| Compound | Case | Theory | DMFT spectral gap in the paramagnetic state [eV] | Ratio of the DMFT effective mass to the band mass | Coefficient of the T-linear electronic heat capacity per formula unit in DMFT [mJ/(mol K²)] | Largest long-time local moment (z component, paramagnetic DMFT) [Bohr magnetons] | Highest DMFT-calculated instantaneous local moment along the quantization axis [Bohr magnetons] | expt. |
|---|---|---|---|---|---|---|---|---|
| cubic perovskite NiLaO3 | j: 0.5, double counting: following, kelvin: 600 | PBEsol+DMFT at 600 K with J = 0.5 eV, paramagnetic | 0.0 | 1.9 | 5.6 | 0.3 | 1.22 | NiLaO3 (R-3c): Sommerfeld coefficient = 11.7 mJ/(mol K²) (on a single crystal); NiLaO3 (phase not stated): band gap = 0 eV (metallic, no gap) |
| cubic RuSrO3 | double counting: following, kelvin: 600 | PBEsol+DMFT at 600 K, paramagnetic | 0.0 | 2.3 | 39.3 | 1.1 | 1.79 | RuSrO3 (Pnma): band gap = 0 eV (a metal, no gap), Sommerfeld coefficient = 30 mJ/(mol K²) (from 1 to 7 K, by relaxation calorimetry, on a polycrystal) |